Simulation summary

zirconium nickel nitride Zr3NiN [Cmcm] by r2SCAN meta-GGA -> absorption cross section per unit volume of a small sphere in water from 400 to 700 nm 17 μm²/μm³, absorption cross section per unit volume of a small sphere in water from 700 to 1350 nm 4.9 μm²/μm³
Sc2S3 [C2/c], neutral Sc vacancy (site 2 of 2), 30-atom cell by HSE06 hybrid DFT -> theoretical largest eigenvalue gap in the neighborhood of the Fermi level 1.409 eV, theoretical energy separation between the highest filled and lowest empty states 0.000 eV, net spin magnetization integrated over the cell 2.999 μ_B, maximum spin magnetic moment on a single atom 0.421 μ_B [experiment: undoped Sc2S3 (Fddd): band gap = 2.53 eV (powder, diffuse reflection spectroscopy)]
lanthanum palladium germanide La3Pd2Ge4 [C2/m], +1% strain applied along the [010] axis by r2SCAN meta-GGA -> unit-cell parameter a 11.42 Å, lattice parameter b 4.377 Å, unit cell dimension c 8.573 Å, density 7.275 g/cm3, mean nearest-neighbour (NN) spacing 2.727 Å, shortest La–neighbor distance in the first coordination shell 3.225 Å
CoNi2InB [P4/mmm] by r2SCAN meta-GGA -> volume per atom 11.6 Å³ per atom
BaZnSiO4 [P63] by r2SCAN meta-GGA (remark: signs depend on the cell's orientation) -> SHG coefficient d33 0.75 pm/V, SHG coefficient d31 -0.47 pm/V
Zn2GeS4 [I-42m] by r2SCAN meta-GGA -> powder SHG coefficient 15.1 pm/V, largest second-harmonic generation d coefficient for all-parallel polarisations 20.7 pm/V, Miller δ 0.172 pm/V
tetragonal Heusler Rh2FeSn, (0 0 1) surface plane, outermost layer 2 Rh, subsurface FeSn and, on the other side, outermost layer FeSn, subsurface 2 Rh by r2SCAN meta-GGA -> averaged surface energy E_surf 2.19 J/m^2, half the trace of the mean surface stress tensor (tensile positive) 1.6 N/m
Zn2Ga6Sn [C2/m] by r2SCAN meta-GGA -> imaginary part of the interband dielectric function at 3 eV 10, imaginary part of the interband dielectric function at 5 eV 2.4